Computed values

In the lab, Sb2S3 (Pnma) shows a heat capacity of 28.62 cal/(mol K) (298 K). According to r²SCAN+rVV10, triclinic Sb₂S₃ (space group P1̄, triclinic) has an isochoric heat capacity (50 K) of 45.0 J/(mol K), an isochoric heat capacity (100 K) of 76.0 J/(mol K), an isochoric heat capacity (200 K) of 105.0 J/(mol K), an isochoric heat capacity (298 K) of 115.0 J/(mol K), an isochoric heat capacity (600 K) of 122.0 J/(mol K) and an isochoric heat capacity (1000 K) of 124.0 J/(mol K).

At the DFT-r2SCAN level, rhombohedral Sr₃AgSbO₆ (space group R3̄c, rhombohedral) shows an isochoric heat capacity (50 K) of 55 J/(mol K), an isochoric heat capacity (100 K) of 122 J/(mol K), an isochoric heat capacity (200 K) of 197 J/(mol K), an isochoric heat capacity (298 K) of 230 J/(mol K), an isochoric heat capacity (600 K) of 262 J/(mol K) and an isochoric heat capacity (1000 K) of 270 J/(mol K).

At the DFT-r2SCAN level, stannite Cu2HgSnSe4 (space group I-42m) shows an isochoric heat capacity (50 K) of 86.4 J/(mol K), an isochoric heat capacity (100 K) of 148.0 J/(mol K), an isochoric heat capacity (200 K) of 183.2 J/(mol K), an isochoric heat capacity (298 K) of 192.0 J/(mol K), an isochoric heat capacity (600 K) of 197.6 J/(mol K) and an isochoric heat capacity (1000 K) of 199.2 J/(mol K).

At the DFT-r2SCAN level, monoclinic Ba₂Mg₂As₂O (space group C2/m, monoclinic) shows an isochoric heat capacity (50 K) of 58.1 J/(mol K), an isochoric heat capacity (100 K) of 107.1 J/(mol K), an isochoric heat capacity (200 K) of 147.0 J/(mol K), an isochoric heat capacity (298 K) of 160.3 J/(mol K), an isochoric heat capacity (600 K) of 170.8 J/(mol K) and an isochoric heat capacity (1000 K) of 172.9 J/(mol K).

At the DFT-r2SCAN level, triclinic AgRu₂(P₂O₇)₂ (space group P1̄, triclinic) shows an isochoric heat capacity (50 K) of 59 J/(mol K), an isochoric heat capacity (100 K) of 136 J/(mol K), an isochoric heat capacity (200 K) of 258 J/(mol K), an isochoric heat capacity (298 K) of 338 J/(mol K), an isochoric heat capacity (600 K) of 452 J/(mol K) and an isochoric heat capacity (1000 K) of 494 J/(mol K).

At the DFT-r2SCAN level, orthorhombic ScPtZn (space group Cmcm, orthorhombic) shows an isochoric heat capacity (50 K) of 25.2 J/(mol K), an isochoric heat capacity (100 K) of 51.0 J/(mol K), an isochoric heat capacity (200 K) of 67.2 J/(mol K), an isochoric heat capacity (298 K) of 71.1 J/(mol K), an isochoric heat capacity (600 K) of 73.8 J/(mol K) and an isochoric heat capacity (1000 K) of 74.4 J/(mol K).

According to DFT-r2SCAN, tetragonal CaRh₂P₂ (space group I4/mmm, tetragonal) has an isochoric heat capacity (50 K) of 21.5 J/(mol K), an isochoric heat capacity (100 K) of 63.0 J/(mol K), an isochoric heat capacity (200 K) of 101.5 J/(mol K), an isochoric heat capacity (298 K) of 113.0 J/(mol K), an isochoric heat capacity (600 K) of 121.5 J/(mol K) and an isochoric heat capacity (1000 K) of 123.5 J/(mol K).

In the lab, AlTaO4 (C2/m) shows a heat capacity of 97.08 J/(mol K) (polycrystal, 273 K, DSC). According to DFT-r2SCAN, orthorhombic AlTaO₄ (space group Pnc2, orthorhombic) has an isochoric heat capacity (50 K) of 10.2 J/(mol K), an isochoric heat capacity (100 K) of 32.4 J/(mol K), an isochoric heat capacity (200 K) of 77.4 J/(mol K), an isochoric heat capacity (298 K) of 104.4 J/(mol K), an isochoric heat capacity (600 K) of 135.0 J/(mol K) and an isochoric heat capacity (1000 K) of 144.0 J/(mol K).

At the DFT-r2SCAN level, zircon-type TbAsO₄ shows an isochoric heat capacity (50 K) of 18.0 J/(mol K), an isochoric heat capacity (100 K) of 50.4 J/(mol K), an isochoric heat capacity (200 K) of 89.4 J/(mol K), an isochoric heat capacity (298 K) of 110.4 J/(mol K), an isochoric heat capacity (600 K) of 135.6 J/(mol K) and an isochoric heat capacity (1000 K) of 144.0 J/(mol K).

According to r²SCAN+rVV10, trigonal Mn₂Ga₂Se₅ (space group P3̄m1, trigonal) has an isochoric heat capacity (50 K) of 81.0 J/(mol K), an isochoric heat capacity (100 K) of 154.8 J/(mol K), an isochoric heat capacity (200 K) of 201.6 J/(mol K), an isochoric heat capacity (298 K) of 213.3 J/(mol K), an isochoric heat capacity (600 K) of 221.4 J/(mol K) and an isochoric heat capacity (1000 K) of 223.2 J/(mol K).

At the DFT-r2SCAN level, chalcopyrite BeSnN₂ shows an isochoric heat capacity (50 K) of 7.2 J/(mol K), an isochoric heat capacity (100 K) of 19.2 J/(mol K), an isochoric heat capacity (200 K) of 44.8 J/(mol K), an isochoric heat capacity (298 K) of 64.8 J/(mol K), an isochoric heat capacity (600 K) of 88.4 J/(mol K) and an isochoric heat capacity (1000 K) of 95.6 J/(mol K).

According to r²SCAN+rVV10, monoclinic C₁₄H₁₄CdN₄S₂ (space group P2₁/c, monoclinic) has an isochoric heat capacity (50 K) of 112 J/(mol K), an isochoric heat capacity (100 K) of 192 J/(mol K), an isochoric heat capacity (200 K) of 284 J/(mol K), an isochoric heat capacity (298 K) of 364 J/(mol K), an isochoric heat capacity (600 K) of 556 J/(mol K) and an isochoric heat capacity (1000 K) of 686 J/(mol K).

At the r²SCAN+rVV10 level, Sr2Bi2Te5 (space group P-3m1) shows an isochoric heat capacity (50 K) of 133.2 J/(mol K), an isochoric heat capacity (100 K) of 193.5 J/(mol K), an isochoric heat capacity (200 K) of 216.0 J/(mol K), an isochoric heat capacity (298 K) of 220.5 J/(mol K), an isochoric heat capacity (600 K) of 223.2 J/(mol K) and an isochoric heat capacity (1000 K) of 224.1 J/(mol K).

According to DFT-r2SCAN, B19 MoIr has an isochoric heat capacity (50 K) of 11.6 J/(mol K), an isochoric heat capacity (100 K) of 31.6 J/(mol K), an isochoric heat capacity (200 K) of 44.0 J/(mol K), an isochoric heat capacity (298 K) of 47.2 J/(mol K), an isochoric heat capacity (600 K) of 49.2 J/(mol K) and an isochoric heat capacity (1000 K) of 49.6 J/(mol K).

At the r²SCAN+rVV10 level, defect chalcopyrite CdAl₂Se₄ shows an isochoric heat capacity (50 K) of 56.7 J/(mol K), an isochoric heat capacity (100 K) of 103.6 J/(mol K), an isochoric heat capacity (200 K) of 144.9 J/(mol K), an isochoric heat capacity (298 K) of 159.6 J/(mol K), an isochoric heat capacity (600 K) of 170.8 J/(mol K) and an isochoric heat capacity (1000 K) of 172.9 J/(mol K).

At the DFT-r2SCAN level, cubic Ho₃Ga₅O₁₂ (space group Ia3̄d, cubic) shows an isochoric heat capacity (50 K) of 52 J/(mol K), an isochoric heat capacity (100 K) of 152 J/(mol K), an isochoric heat capacity (200 K) of 300 J/(mol K), an isochoric heat capacity (298 K) of 380 J/(mol K), an isochoric heat capacity (600 K) of 462 J/(mol K) and an isochoric heat capacity (1000 K) of 484 J/(mol K).

At the r²SCAN+U level, MnSn(PO4)2 (space group P21/m) shows an isochoric heat capacity (50 K) of 28 J/(mol K), an isochoric heat capacity (100 K) of 80 J/(mol K), an isochoric heat capacity (200 K) of 152 J/(mol K), an isochoric heat capacity (298 K) of 197 J/(mol K), an isochoric heat capacity (600 K) of 259 J/(mol K) and an isochoric heat capacity (1000 K) of 283 J/(mol K).

According to r²SCAN+rVV10, monoclinic AsP₃ (space group Cm, monoclinic) has an isochoric heat capacity (50 K) of 22.4 J/(mol K), an isochoric heat capacity (100 K) of 45.2 J/(mol K), an isochoric heat capacity (200 K) of 74.0 J/(mol K), an isochoric heat capacity (298 K) of 86.0 J/(mol K), an isochoric heat capacity (600 K) of 96.0 J/(mol K) and an isochoric heat capacity (1000 K) of 98.4 J/(mol K).

At the r²SCAN+rVV10 level, Cu2CdSnTe3S (space group Cm) shows an isochoric heat capacity (50 K) of 87.2 J/(mol K), an isochoric heat capacity (100 K) of 146.4 J/(mol K), an isochoric heat capacity (200 K) of 182.4 J/(mol K), an isochoric heat capacity (298 K) of 191.2 J/(mol K), an isochoric heat capacity (600 K) of 197.6 J/(mol K) and an isochoric heat capacity (1000 K) of 198.4 J/(mol K).

At the DFT-r2SCAN level, triclinic CuMoO₄ (space group P1̄, triclinic) shows an isochoric heat capacity (50 K) of 18.0 J/(mol K), an isochoric heat capacity (100 K) of 47.4 J/(mol K), an isochoric heat capacity (200 K) of 88.2 J/(mol K), an isochoric heat capacity (298 K) of 111.0 J/(mol K), an isochoric heat capacity (600 K) of 136.8 J/(mol K) and an isochoric heat capacity (1000 K) of 144.6 J/(mol K).

At the DFT-r2SCAN level, hexagonal YZn₅ (space group P6/mmm, hexagonal) shows an isochoric heat capacity (50 K) of 53.4 J/(mol K), an isochoric heat capacity (100 K) of 106.8 J/(mol K), an isochoric heat capacity (200 K) of 136.2 J/(mol K), an isochoric heat capacity (298 K) of 143.4 J/(mol K), an isochoric heat capacity (600 K) of 148.2 J/(mol K) and an isochoric heat capacity (1000 K) of 148.8 J/(mol K).

According to r²SCAN+rVV10, Cs2Ag2HfS4 (space group C222) has an isochoric heat capacity (50 K) of 101.7 J/(mol K), an isochoric heat capacity (100 K) of 155.7 J/(mol K), an isochoric heat capacity (200 K) of 198.0 J/(mol K), an isochoric heat capacity (298 K) of 211.5 J/(mol K), an isochoric heat capacity (600 K) of 220.5 J/(mol K) and an isochoric heat capacity (1000 K) of 223.2 J/(mol K).

According to DFT-r2SCAN, rhombohedral Mg₃TeO₆ (space group R3, rhombohedral) has an isochoric heat capacity (50 K) of 11 J/(mol K), an isochoric heat capacity (100 K) of 51 J/(mol K), an isochoric heat capacity (200 K) of 132 J/(mol K), an isochoric heat capacity (298 K) of 179 J/(mol K), an isochoric heat capacity (600 K) of 228 J/(mol K) and an isochoric heat capacity (1000 K) of 241 J/(mol K).

At the DFT-r2SCAN level, rhombohedral KPrO₂ (space group R3̄m, rhombohedral) shows an isochoric heat capacity (50 K) of 20.4 J/(mol K), an isochoric heat capacity (100 K) of 48.4 J/(mol K), an isochoric heat capacity (200 K) of 77.6 J/(mol K), an isochoric heat capacity (298 K) of 88.4 J/(mol K), an isochoric heat capacity (600 K) of 96.8 J/(mol K) and an isochoric heat capacity (1000 K) of 98.8 J/(mol K).